DFT results

GGA-PBEsol run on cubic ZnO (space group F-43m, no. 216), under biaxial strain of +0.75% in the (001) plane finished: frequency of the lowest Γ-point optical mode (negative values denote imaginary frequencies) = 376.5 cm^-1, directionally averaged lattice thermal conductivity κL at 300 K = 52.88 W/(m K), phonon thermal conductivity κph in the plane normal to c at 300 K = 52.20 W/(m K), lattice thermal conductivity κL along c at 300 K = 54.23 W/(m K), orientation-averaged phonon thermal conductivity at 300 K for isotopically pure material = 59.13 W/(m K); vs expt.: unstrained ZnO (P63mc): thermal conductivity 54 W/(m K) (300 K, handbook value), thermal conductivity 54 W/(m K) (single crystal, along c, 300 K); unstrained ZnO (wurtzite, P63mc): thermal conductivity 60 W/(m K) (in the basal plane)
GGA-PBEsol run on tetragonal KLaHfO4 (space group P4/nmm, no. 129) finished: frequency of the lowest Γ-point optical mode (negative values denote imaginary frequencies) = 41.14 cm^-1
PET-OMAD-S (machine-learned potential) run on tetragonal TiTa2NbGe4 (space group I-4m2, no. 119) finished: frequency of the lowest Γ-point optical mode (negative values denote imaginary frequencies) = -103.5 cm^-1
GGA-PBEsol run on cubic ordered Ga0.75Al0.25P (space group P-43m, no. 215) finished: frequency of the lowest Γ-point optical mode (negative values denote imaginary frequencies) = 96.31 cm^-1, directionally averaged lattice thermal conductivity κL at 300 K = 55.54 W/(m K), orientation-averaged phonon thermal conductivity at 300 K for isotopically pure material = 57.58 W/(m K)